DFT results

| formula | symmetry | case | functional | result | experimental value |
|---|---|---|---|---|---|
| W2Mo2Se3Te5 | Cm | at 4 GPa | evGW0@r2SCAN | calculated smallest direct gap 1.298 eV | - |
| BaThWN4 | P21/m | - | r2SCAN | energy above hull 41 meV/atom; cohesive energy 6.28 eV/atom; density 7.56 g/cm³; formation energy with spin-orbit coupling -1.262 eV/atom | - |
| BiAuO3 | Pnma | - | r2SCAN+rVV10 | electron mass (along b) 0.87 m_e; electron mass (along c) 1.2 m_e; electron mass (along a) 5.7 m_e | - |
| LiNiN | No. 26 | - | r2SCAN shifted to the HSE06 gap | calculated onset above band gap 0.27 eV; onset of direct absorption at 10 per μm 2.51 eV; direct absorption at 589 nm 0.00 per μm; efficiency of an ideal solar cell 0.5 μm thick by direct absorption 11.5 % | - |
| orthorhombic-I HfO2 | No. 61 | O_i center, growth conditions giving the lowest defect formation energy | r2SCAN with HSE06 band edges | formation energy with Fermi level at valence band top (charge +2) 1.35 eV; formation energy with Fermi level at valence band top (charge +1) 2.05 eV; formation energy with Fermi level at valence band top (charge 0) 3.00 eV; formation energy with Fermi level at valence band top (charge -1) 5.76 eV; formation energy with Fermi level at valence band top (charge -2) 7.83 eV | - |
| Mg14CdZnO16 | No. 123 | temp. 600 K | r2SCAN | lattice thermal conductivity within one 100 nm grain (a) 4.7 W/(m K); lattice thermal conductivity within one 100 nm grain (b) 4.7 W/(m K); lattice thermal conductivity within one 100 nm grain (c) 5.4 W/(m K) | - |
| DyAgSb2 | No. 129 | - | r2SCAN | nearest neighbours (Ag–Sb) 2.88 Å; nearest neighbours (Sb–Sb) 3.03 Å; nearest neighbours (Dy–Sb) 3.16 Å | - |
| Sc3Ag4Ge2Si2 | No. 71 | - | r2SCAN | bulk modulus 107 GPa | - |
| SrAu4Ge2 | C2/m | - | r2SCAN | elastic constant (C44) 10.9 GPa; elastic constant (C55) 46.7 GPa; elastic constant (C66) 47.1 GPa; elastic constant (C15) -1.1 GPa; elastic constant (C25) 1.0 GPa; elastic constant (C35) -4.2 GPa | - |
| LaMgCuSn2 | No. 119 | - | r2SCAN | electrons per atom (filled shells, Sn 5s) 1.5; band centre from the Fermi level (filled shells, Sn 5s) -8.06 eV; electrons per atom (filled shells, Sn 5p) 3.4; band centre from the Fermi level (filled shells, Sn 5p) -2.89 eV | - |
| Ni4SiAs3 | No. 187 | - | LDA | density of states within about 0.2 eV of the Fermi level 0.497 states/eV per atom | - |
| Pd6Pt2Zn3Cd | No. 107 | - | r2SCAN+SOC | volume 15 Å³/atom | - |
| SrRhCuAs2 | I-4m2 | - | r2SCAN | reflectance (450 nm) 34 %; reflectance (550 nm) 41 %; reflectance (633 nm) 53 %; reflectance (650 nm) 55 % | - |
| CoAuSn6 | No. 148 | - | PBEsol+DMFT | largest lasting moment of a d shell in the paramagnet 0.141 μB; largest instantaneous moment of a d shell 1.317 μB; mass enhancement of the quasiparticles 1.116 | - |
| Si | No. 206 | - | PET-MAD-S 1.6 (machine-learned potential) | volume 18 Å³/atom | volume 18.26 Å³/atom (diffraction) |
| La2AgAlS5 | Cmc21 | - | r2SCAN | electron Frohlich coupling 2.23; electron polaron binding 72 meV; hole Frohlich coupling 2.42; hole polaron binding 80 meV; hole polaron mass 2.6 m_e | - |